Formula, Symmetry, System, Functional, Remark, Result, lab value
SnAl₂MgBa, Imm2, -, r2SCAN, -, "abs. cross section per particle volume (small sphere in water, 400–700 nm) 12 μm²/μm³; abs. cross section per particle volume (small sphere in water, 700–1350 nm) 5.1 μm²/μm³", -
SbN₃Cl₄, P2₁/c, (1 0 0) surface, r²SCAN+rVV10, -, surface energy γ 0.09 J/m2, -
Zr₂Si, I4/mcm, -, r2SCAN, -, bulk modulus K 132 GPa, -
Au₂AgPS₄, I222, -, r²SCAN+rVV10, has imaginary modes, wavenumber of the most imaginary phonon mode -56 cm^-1; highest lattice vibrational frequency 536 cm^-1; frequency of the uppermost LO branch as q → 0 528 cm^-1, -
Ta3Ir5, Amm2, at 3 GPa, r2SCAN, without LO-TO splitting, highest optical phonon frequency at Γ 216 cm^-1, -
Bi₂PdSe₄O₁₂, P2₁/c, -, r²SCAN shifted to the HSE06 gap, -, long-wavelength index of refraction 1.99; high-frequency dielectric constant 3.98; index of refraction n for 589 nm light 2.04; Δn(λ → ∞) 0.078; 589 nm birefringence 0.087; Abbe number (νd) 29, -
MnZnO₃, C2/m, -, r²SCAN+U, -, avg. Bader charge (Zn) 1.39 e; avg. Bader charge (Mn) 2.00 e; avg. Bader charge (O) -1.13 e, -
InB₃P₂As₂, P3m1, -, r2SCAN, -, lowest q = 0 optical phonon frequency ν_opt (minus sign if imaginary) 33.91 cm^-1, -
Ca₃Ge₃V₂O₁₂, Ia3̄d, -, r2SCAN, -, E_f -2.61 eV atom⁻¹, -
Zr₃₃.₃₃O₆₆.₆₇ glass (at.%), -, native O interstitial, HSE06, this method missed its lab check; a learned potential made the glass, SD of vertical charge transition level from E_VBM across defect sites (q: +1 → 0) 0.30 eV; SD of vertical charge transition level from E_VBM across defect sites (q: -1 → -2) 0.30 eV; SD of vertical charge transition level from E_VBM across defect sites (q: -2 → -1) 0.13 eV, -
BiIrTi₆, Pm3̄, pressurized to 1.5 GPa, HISS, -, computed band gap 0.00 eV, -
CoNiCuSn, Amm2, 1 + 1 superlattice, vdW-DF-cx, -, net magnetic moment μ 0.00 Bohr magnetons per atom, -
La₂H₂Te₂SeS, Pm, -, PBEsol, doubtful, conduction-band effective mass 1.15 m_e, -
Sn₂ZnNi₉, P4/mmm, -, r2SCAN, "metallic, and in good metals electrons carry most of the heat", ratio of bulk to shear moduli (K/G) 2.23; longitudinal sound velocity vL 5.60 km s⁻¹; transverse acoustic velocity 2.97 km s⁻¹; average sound velocity 3.32 km s⁻¹; Debye temperature 431 K; minimum lattice thermal conductivity 1.2 W/m-K, -
HfBi₂SrO₆, R3, pressurized to 6 GPa, PBEsol, -, cell volume per atom 14.5 Å3/atom, -
olivine-type SnMg₂S₄, -, -, r2SCAN, -, computed band gap 2.67 eV, "band gap = 2.05 eV (orthorhombic, approximate)"
Fe₂CaF₁₀, Pc, -, r²SCAN+U, -, band-gap shift per unit pressure 78.1 meV/GPa; computed ∂Eg/∂(ln V) -1.50 eV; computed volume deformation potential of the minimum direct band gap -1.64 eV; logarithmic volume derivative of the magnetic moment 0.01; bulk modulus 19.2 GPa, -
Nb₃AgO₈, Ibam, "antisite Ag on the Nb sublattice, on the 8j site with fractional coordinates 0.24, 0.23, 0", r²SCAN with HSE06 band edges, -, "relaxation energy E_rel (hole capture, initial charge -3) 0.59 eV; average phonon energy for hole capture in charge state -3 50 meV; HR factor S, lower limit (h⁺ capture, charge state -3) 11.8", -
V₂Li₂SeS₃, P3m1, -, r²SCAN shifted to the HSE06 gap, -, computed excess of the optical onset over the energy gap 0.87 eV; lowest photon energy with direct absorption coefficient α_dir ≥ 10 μm⁻¹ 1.80 eV, -
Al₈Cu₄Er, I4/mmm, "(1 0 1) surface, terminated by a half layer of Al over Al and Cu₂Al₂", r2SCAN, -, vacuum work function 4.31 eV, -
dolomite-type BaTiB₂O₆, -, substitutional F on the O site, r²SCAN with HSE06 band edges, "further charges may be stable; The perfect crystal gains by a distortion that a defect or a carrier set off in another calculation, so it is probably unstable at 0 K, and these numbers are for the undistorted form", "zero-phonon line (ZPL) for hole capture at q = 0 3.23 eV; relaxation energy E_rel (hole capture, initial charge 0) 1.07 eV; average phonon energy for hole capture in charge state 0 99 meV; classical activation energy for non-radiative capture of a hole by the defect with charge 0 1.09 eV; luminescence band maximum for radiative capture of a hole by the defect with charge 0 2.16 eV; emission bandwidth at 300 K for hole capture by a center of charge 0 0.78 eV", -
Nb₂Te₄O₁₃, P1̄, -, r2SCAN, -, cell volume per atom 14.7 Å3/atom, volume = 14.45 Å³/atom (diffraction)
Mg₅CaAs₄, P3̄m1, -1.5% biaxial strain parallel to (101̄0), r2SCAN, -, ΔE vs. the undeformed cell 3.301 meV/atom; mean biaxial stress (tension positive) -1.628 GPa, -
CrAgNa₂Br₆, R3, -, HSE06, -, max. abs. magnetic moment per Cr atom (within atomic spheres) 2.97 μB, -